Calculated properties

r²SCAN gives potassium nickel(IV) periodate (P312) an average volume per atom of 14 Å3/atom.
r2SCAN+rVV10 predicts that YSeCl (Pmmn) has an average volume per atom of 29 Å3/atom.
HISS gives NbRuIrCo (Pmmm) an average volume per atom of 13 Å3/atom.
r²SCAN predicts that Cs₃W₂Si₂N₈ (Pmm2) has an average volume per atom of 19 Å3/atom.
r²SCAN gives Mg₂PtO₄ (Pbam) an average volume per atom of 10 Å3/atom.
r2SCAN+rVV10 gives γ-brass Ag₅Cd₈ an average volume per atom of 19 Å3/atom. Experimentally, it has a volume of 19.00 Å³/atom (diffraction).
PET-MAD-S 1.6 (machine-learned potential) gives Ti2VSi2Ge (Cmmm) an average volume per atom of 14 Å3/atom.
PBEsol predicts that Rb₂₀Ge₅O₄ (I222) has an average volume per atom of 57 Å3/atom.
r²SCAN predicts that Ti₃Fe (Cmcm) has an average volume per atom of 16 Å3/atom.
r2SCAN+rVV10 predicts that MgGa2I8 (C2/m) has an average volume per atom of 39 Å3/atom.
MACE-MPA-0 (machine-learned potential) predicts that Mg₂VO₄ (C2/m) has an average volume per atom of 12 Å3/atom.
r2SCAN+rVV10 predicts that Ag3SnTe4 (I-42m) has an average volume per atom of 32 Å3/atom.
PBEsol predicts that Ni₄Cu₄Zn (I4/mmm) has an average volume per atom of 11 Å3/atom.
r²SCAN gives Y₁₁Mg₉Ag₄ (Cmmm) an average volume per atom of 26 Å3/atom.
PBEsol gives AuCu2SbS4 (I-42m) (-1% uniaxial strain along [001]) an average volume per atom of 20 Å3/atom.
HSE06 predicts that Mg₃Pt₂In₂ (R3̄m) has an average volume per atom of 19 Å3/atom.
r²SCAN gives La5Pt (Cm) an average volume per atom of 35 Å3/atom.
EAM (force field) gives Fe₄Ni₅PtCu₂ (I4/mmm) an average volume per atom of 11 Å3/atom.
LDA gives calcium metastannate (Cmcm) an average volume per atom of 12 Å3/atom. In the lab, CaSnO3 (Pm-3m) shows a volume of 10.97 Å³/atom (diffraction).
r²SCAN predicts that Ba₃CaPd (Pm3̄m) has an average volume per atom of 51 Å3/atom.
HSE06 gives TiV₃In₂Ge₂ (P3m1) an average volume per atom of 18 Å3/atom.
r²SCAN predicts that Ta₆MnGa₂ (P6̄2m) has an average volume per atom of 17 Å3/atom.
r²SCAN predicts that bixbyite indium sesquioxide ((111) biaxial strain, ε = -0.75%) has an average volume per atom of 13 Å3/atom. As measured, unstrained In2O3 (Ia-3) has a volume of 12.94 Å³/atom (diffraction).
r²SCAN predicts that ZrRu₈ (I4/mmm) has an average volume per atom of 14 Å3/atom.
r²SCAN gives BaRhSi3 (I4mm) an average volume per atom of 19 Å3/atom.
HSE12s predicts that europium disilicide (I4/mmm) has an average volume per atom of 27 Å3/atom. As measured, EuSi2 (P6/mmm) has a volume of 21.24 Å³/atom (diffraction).
TPSS predicts that Mg₂AgAlSe₄ (I4̄2m) ((001) biaxial strain, ε = +0.8%) has an average volume per atom of 26 Å3/atom.
r2SCAN+U predicts that NiAsO3 (P1) has an average volume per atom of 12 Å3/atom.
r²SCAN predicts that MnNi₂Pd (P4/mmm) has an average volume per atom of 12 Å3/atom.
r²SCAN gives Sr23ZnZr4O32 (Cm) an average volume per atom of 17 Å3/atom.
HSE06 gives ScGaCO (R3̄m) an average volume per atom of 12 Å3/atom.
PBEsol predicts that ZrMoAl₆ (P4/mmm) has an average volume per atom of 16 Å3/atom.